Simulation summary

Q: What does r2SCAN give for Pd$_2$Sc$_3$Y$_2$ (#12)?
A: The yttrium electric field gradient (V$_{zz}$) is -3.48 ×10²¹ V/m², the EFG asymmetry parameter η at the Y site is 0.89, the palladium electric field gradient (V$_{zz}$) is -8.99 ×10²¹ V/m², the EFG asymmetry parameter η at the Pd site is 0.77, the absolute value of the nuclear quadrupole coupling constant of palladium is 143 MHz and the highest-frequency Pd NQR line is 39.4 MHz.

Q: What does r2SCAN give for Zn$_2$Au$_5$Sr (#71)?
A: The Fermi-level DOS including spin-orbit effects is 0.35 per eV per atom.

As measured, As (R-3m) has a highest zone-centre phonon of 256 cm⁻¹ (at room temperature, by Raman spectroscopy, on a single crystal).
Task: estimate the LDA result for rhombohedral arsenic (remark: without LO-TO splitting).
Answer: maximum zone-center phonon frequency (no LO-TO splitting) 237 cm^-1

Task: estimate the SevenNet-0 (machine-learned potential) result for RhYS (#216).
Answer: volume per atom 21 Å^3/atom

Task: estimate the r2SCAN result for Ba2Mg12Ge7 (P-3).
Answer: mean Bader atomic volume of barium 28.0 Å³, mean Bader atomic volume of magnesium 7.6 Å³ and mean Bader atomic volume of germanium 46.7 Å³

Q: What does r2SCAN+rVV10 give for GeBi$_4$Te$_7$ (#164) (biaxially strained by -1% in the (0001) plane)?
A: The min. optical phonon freq. at Γ (imag. as negative) is 13.15 cm^-1.

Task: estimate the r2SCAN result for Sc$_3$Na$_3$GeO$_8$ (#166).
Answer: closest Ge–O contact distance 1.94 Å, closest Sc–O contact distance 2.09 Å and closest Na–O contact distance 2.40 Å

Task: estimate the r2SCAN+rVV10 result for Na$_8$Sb$_2$Se (#71).
Answer: electron density-of-states effective mass 0.14 mₑ, effective density of states in the conduction band at 300 K 1.4e+18 cm^-3, energy difference between the first and second conduction bands 1.38 eV, m$_h$ 0.73 mₑ, m*$_{DOS}$,h 1.4 mₑ and effective density of states in the valence band at 300 K 4.1e+19 cm^-3

Q: What does HSE06 give for Mn3CoSi (P213)?
A: The net magnetization is 2.4 μB/atom.

Task: estimate the r2SCAN result for interstitial hydrogen next to tantalum at the molybdenum position ($\mathrm{H_{i}}$–$\mathrm{Ta_{Mo}}$) in 2H-moly disulfide (#194).
Answer: binding energy E$_b$ (($\mathrm{Ta_{Mo}}$-$\mathrm{H_{i}}$)$^{0}$ from $\mathrm{Ta_{Mo}}^{1-}$ + $\mathrm{H_{i}}^{1+}$, energy released on pairing) 0.60 eV

Q: What does r2SCAN+rVV10 give for MgCaBaSbAs (1 0 0) (#36) (outermost layer MgCaBaSbAs, subsurface MgCaBaSbAs)?
A: The mean of the two principal surface stresses (tension positive) is 0.0 N/m.

Task: estimate the PBEsol result for ScAl2Si (I-4m2).
Answer: formation energy from the elements -0.4 eV atom⁻¹

Task: estimate the PET-MAD-S 1.6 (machine-learned potential) result for ordered Hf$_{0.25}$Zr$_{0.75}$N (#47).
Answer: min. optical phonon freq. at Γ (imag. as negative) 113.0 cm^-1

Task: estimate the r2SCAN result for GaLi$_2$BS$_4$ (#82).
Answer: min. optical phonon freq. at Γ (imag. as negative) 135.3 cm^-1, mean high-frequency relative permittivity 4.823, n$_{avg}$ (long-wavelength limit, mean over directions) 2.196 and refractive index difference n$_e$ − n$_o$ 0.055

Q: What does r2SCAN+rVV10 give for CrFeCs$_2$S$_4$ (#70)?
A: The m$_e$*[100] is 1.6 mₑ and the effective electron mass in the b direction is 2.1 mₑ.

Q: What does r2SCAN+rVV10 give for SmLa$_2$K$_3$Te$_6$ (#12)?
A: The volume per atom is 38 Å^3/atom.